Simulation summary

According to r2SCAN+rVV10, monoclinic BeSiAsP (Cc, monoclinic) has a highest principal lattice thermal conductivity (LTC) at 300 K from an r2SCAN phonon BTE calculation of 82.79 W m⁻¹ K⁻¹.

According to DFT (r2SCAN), tetragonal Al2PtPdCa (P4/nmm, tetragonal) has a Fermi-level DOS including spin-orbit effects of 0.43 per eV per atom.

According to HSE06+D3(BJ), monoclinic Mg4Se2I3Br (Cm, monoclinic) has a computed Eg (direct) of 3.423 eV and a hole effective mass (harmonic mean over directions) of 0.532 m₀.

According to DFT (r2SCAN), monoclinic GaAgSc (C2/m, monoclinic) has a formation enthalpy of -0.44 eV per atom.

At the DFT (r2SCAN) level, PdAg2Zn4 (P2/m) shows a main component Vzz of the EFG tensor at Pd of -3.14 ×10²¹ V/m², an asymmetry parameter η of the Pd EFG tensor of 0.69, a modulus of the palladium nuclear quadrupole coupling e²Qq/h of 50.1 MHz, a highest-frequency Pd NQR line of 14.0 MHz, a main component Vzz of the EFG tensor at Ag of 5.18 ×10²¹ V/m² and an asymmetry parameter η of the Ag EFG tensor of 0.91.

According to r2SCAN+rVV10, GeAsSe(001) covered by tetrapalladium sulfide (001) has a shortest interatomic distance across the interface of 2.35 angstrom and a potential step due to the interface dipole of 0.04 eV.

According to r2SCANh, trigonal Rb3Sb2Br9 (P-3m1, trigonal) (geometry: r2SCAN-rVV10) has a computed lowest direct bandgap of 2.42 eV. In experiments on it, the optical gap is 2.48 eV (at an unstated temperature).

According to DFT (r2SCAN), Ca3Pt9SiB2 (P-3m1) has a main component Vzz of the EFG tensor at Si of -4.35 ×10²¹ V/m², an asymmetry parameter η of the Si EFG tensor of 0.00, a main component Vzz of the EFG tensor at B of -0.26 ×10²¹ V/m², an asymmetry parameter η of the B EFG tensor of 0.00, a modulus of the boron nuclear quadrupole coupling e²Qq/h of 0.260 MHz and a highest-frequency B NQR line of 0.130 MHz.

At the DFT (r2SCAN) level, hexagonal Al3Rh2NiZr3 (P-62m, hexagonal) shows an abs. cross section per particle volume (small sphere in water, 400–700 nm) of 13 μm²/μm³ and an abs. cross section per particle volume (small sphere in water, 700–1350 nm) of 4.0 μm²/μm³.

At the hybrid DFT (HSE06) level, trigonal ZnMo2 (P-3m1, trigonal) shows an electronic density of states near the Fermi level (within about 0.2 eV) of 0.261 states/eV per atom and an avg. Fermi velocity vF of 7.011 10⁵ m/s.

At the r2SCAN+rVV10 level, cubic CdFrCl3 (Pm-3m, cubic) shows a formation enthalpy of -1.84 eV per atom.

According to r2SCAN+rVV10 shifted to the HSE06 gap, C19H15F3N2 (P-1) has a n∞ of 1.78, a clamped-ion dielectric permittivity ε(∞) of 3.16, a real refractive index (589 nm) of 1.84, a zero-frequency electronic birefringence Δn(0) of 0.162, a Δn at 589 nm of 0.202 and a constringence of 14.